Simulation summary

r2SCAN predicts that Cl1 Cu2 H3 O3 (C2/m, no. 12) has a calculated band-gap energy of 0.48 eV. LAK predicts that marcasite CrSb2 has a ΔHf of 0.02 eV/atom. r2SCAN predicts that ZrNb2Mo3 (P4/mmm) (on the lattice of TiNb2Mo3) has a calculated band-gap energy of 0.00 eV. r2SCAN predicts that Ag1 As1 Se2 (R3m, no. 160) has a calculated direct band gap of 0.778 eV. In the lab, Ag1 As1 Se2 (rocksalt (B1), Fm-3m) shows a band gap of 0.9 eV. Boltzmann equation in r2SCAN gives Al1 O4 Sb1 (Pbcn, no. 60) a ratio of coherence conductivity κc to total lattice thermal conductivity κL at 300 K (BTE with the r2SCAN functional) of 1.31 %, a lattice thermal conductivity anisotropy ratio κ_max/κ_min at 300 K (BTE, r2SCAN) of 1.67, a lowest principal lattice thermal conductivity at 300 K from the phonon Boltzmann equation with r2SCAN force constants of 23.36 W m-1 K-1, a r2SCAN Boltzmann-equation mean phonon linewidth relative to frequency at 300 K of 0.54 % and a directionally averaged lattice thermal conductivity κL at 300 K from the r2SCAN phonon BTE of 31.47 W m-1 K-1. CHGNet 0.3.0 (machine-learned potential) gives hanawaltite (Hg7O3Cl2) a mean atomic volume of 25.5 Å^3/atom. In experiments on it, the volume is 22.02 Å³/atom (diffraction). r2SCAN gives C3 Mo2 Ta2 (C2/m, no. 12) an incompressibility of 247 GPa. r2SCAN predicts that Rh1 Sc2 Zn3 (R-3m, no. 166) has an ε2^inter(0.5 eV) of 69, an ε2^inter(0.75 eV) of 36, an ε2^inter(1 eV) of 25, an ε2^inter(1.25 eV) of 20, an ε2^inter(1.5 eV) of 17 and an ε2^inter(2 eV) of 17.